DFT results

According to HSE12, chalcopyrite CuBSe2 ((001) plane strained biaxially by +1.5%, remaining dimensions unchanged) has a calculated E_gap of 2.7 eV.
At the DFT-r2SCAN level, Ca3Zn9Ge2 [Immm] shows a reflectivity (450 nm) of 59 %, a reflectivity (550 nm) of 66 %, a reflectivity (633 nm) of 66 % and a reflectivity (650 nm) of 66 %.
At the DFT-r2SCAN level, HfPd7As2 [I4/mmm, #139] shows an EFG V_zz (Hf) of -1.85 ×10²¹ V/m², an EFG asymmetry parameter η at the Hf site of 0.00, an abs(C_Q) for Hf of 151 MHz, a highest Hf NQR frequency of 32.3 MHz, an EFG V_zz (As) of 3.22 ×10²¹ V/m² and an EFG asymmetry parameter η at the As site of 0.00.
At the r2SCAN+rVV10 with HSE06 band edges level, hexagonal Co(0001)/rhombohedral AlF3(0001), fit 2 (remark: this method failed a lab check: a barrier's change between two metals on one substrate) shows a barrier height Φ_Bn of 3.59 eV and a barrier height Φ_Bp of 7.16 eV.
According to M08-SO, Li5NBr2 [Immm, #71] has a calculated E_gap of 4.9 eV.
At the r2SCAN with spin–orbit coupling level, holes in La2GeWO8 [I-4, #82] (remark: The holes are so heavy that they may hop rather than move in bands, which the calculation assumes) shows a highest power factor normalised by the relaxation time at 300 K of 17 ×10¹⁰ W/(m K² s), a highest power factor normalised by the relaxation time at 600 K of 18 ×10¹⁰ W/(m K² s) and a highest power factor normalised by the relaxation time at 900 K of 17 ×10¹⁰ W/(m K² s).
According to DFT-r2SCAN, Ag3TaSSe3 [R3m, #160] ((0001) plane strained biaxially by -1.5%) has a unit-cell edge length a of 8.509 Å, a unit-cell parameter c of 11.18 Å, a D_calc of 5.496 g/cc, a mean nearest-neighbor separation of 2.451 Å, a shortest Ta nearest-neighbour distance of 2.313 Å and a largest Ta–ligand distance in the first coordination shell of 2.473 Å.
According to r2SCAN+rVV10, Cs4AsF [C2/c, #15] has an average electron effective mass of 0.23 m_e.
According to DFT-PBE, A15 Cr3Ga [Pm-3n, #223] has an enthalpy of formation of 0.0 eV/atom. Measurements on it find a formation enthalpy of -47.2 kJ/mol (powder, 298 K, direct synthesis calorimetry).
According to r2SCAN+rVV10, Cs2PdI2Cl4 [I4/mmm, #139] has an elastic shear modulus of 10.8 GPa, a Young's modulus of 27.5 GPa, a Poisson's ratio σ of 0.27, a D_calc of 4.43 g/cc, a bulk modulus of elasticity of 19.9 GPa and a universal anisotropy index A^U of 1.9.
According to DFT-r2SCAN, HfCoBC [P4/nmm, #129] has an enthalpy of formation of -0.6 eV/atom.
At the DFT-HSE06 level, SrMgSn [P63mc, #186] shows a calculated E_gap of 0.0 eV.